normal spinel magnesium gallate was studied in r2SCAN, where its total magnetic moment per atom equals 0.0 Bohr magnetons per atom.
cubic spinel LiRh2O4 (double counting: following, kelvin: 600) was studied in PBEsol+DMFT at 600 K, paramagnetic, where its gap in the paramagnetic DMFT spectral function equals 0.0 eV, its DFT+DMFT mass enhancement factor equals 1.4, its electronic specific heat coefficient γ per formula unit from dynamical mean-field theory equals 29.7 mJ/(mol K²), its maximum single-axis long-lived local moment of the paramagnetic phase from DMFT equals 0.3 Bohr magnetons and its maximum root-mean-square z component of the instantaneous local moment in DMFT equals 1.22 Bohr magnetons.
rock-salt NaBr (Fm-3m) was studied in PBE, where its static relative permittivity equals 7. When it is measured, the static permittivity is 5.78 (4.2 K).
LiSr2PdH5 (Pmmm, #47) was studied in r2SCAN, where its resistivity ρ at 300 K equals 54 μΩ cm.
ScYAlN3 (P3m1, #156) was studied in r2SCAN, where its hole eff. mass (directional harmonic avg.) equals 0.432 mₑ, its shear modulus (VRH average) equals 122.2 GPa, its Hill Young's modulus EH equals 305.9 GPa, its elastic constant C11 equals 375.4 GPa and its elastic constant C12 equals 137.0 GPa.
BaAuTl3 (I4mm, #107) was studied in r2SCAN, where its volume per atom equals 30 Å3/atom.
Within r2SCAN, TiTaCrB6 (P-6m2, #187) is found to have a modulus of rigidity (G) of 238 GPa and a modulus of elasticity of 550 GPa.
Within HSE (25% exact exchange, 33% in cubic BN) defect energies in mass action, BAs doped to 10^18.78 cm⁻³ with beryllium and grown at 900 °C with the anion chemical potential a fraction 0.2 of the way from the anion-poor to the anion-rich limit is found to have a log₁₀ of the free-hole density nh in cm⁻³ of 18.78 and a chemical-potential supersaturation of -0.130 eV.
Na4Mg2Bi2Sb3 (P4/nmm, #129) was studied in r2SCAN, where its formation energy from the elements equals -0.5 eV atom⁻¹.
Within PBEsol, AlB2-type magnesium diboride is found to have an elastic constant C13 of 43.75 GPa, an elastic constant C33 of 261.0 GPa, an elastic constant C44 of 78.57 GPa, a Hill-averaged Poisson ratio of 0.179, a longitudinal sound velocity vl (polycrystalline) of 10.91 km s⁻¹ and a transverse wave speed cT in a polycrystalline solid of 6.824 km s⁻¹. When MgB2 (P6/mmm) is measured, the Poisson's ratio is 0.183 (ceramic, resonant ultrasound spectroscopy).
Within r2SCAN+rVV10, Rb2PdSe2 (Immm, #71) is found to have a D_calc of 5.02 g/cc, a decomposition energy ΔEd (compound minus competing phases) of -53 meV per atom and a cohesive energy (E_coh) of 3.35 eV atom⁻¹.
Within PBE, Na4WO5 (I4, #79) is found to have a D_calc of 4.46 g/cc, a decomposition energy ΔEd (compound minus competing phases) of 13 meV per atom and a cohesive energy (E_coh) of 4.80 eV atom⁻¹.
NiSi2 (nickel disilicide) (Fm-3m, #225) (-2.25% strain applied along the [001] axis) was studied in PET-OMat-S (machine-learned potential), where its volume per atom equals 13 Å3/atom. When unstrained NiSi2 (Fm-3m) is measured, the volume is 13.17 Å³/atom (diffraction).
Within r2SCAN, Sm2CF2 (P-3m1, #164) (remark: 4f moments left out) is found to have a total magnetic moment per atom of 0.0 Bohr magnetons per atom.
Within LDA, ordered AlSb0.25As0.75 (P-43m, #215) is found to have a theoretical Vickers hardness (Hv, empirical model) of 5.716 GPa, a longitudinal sound velocity vl (polycrystalline) of 5.509 km s⁻¹, a transverse wave speed cT in a polycrystalline solid of 3.092 km s⁻¹ and a Debye temperature from elastic constants of 356.0 K.
Zr2Sn (P63/mmc, #194) was studied in r2SCAN, where its resistivity ρ at 300 K equals 52 μΩ cm.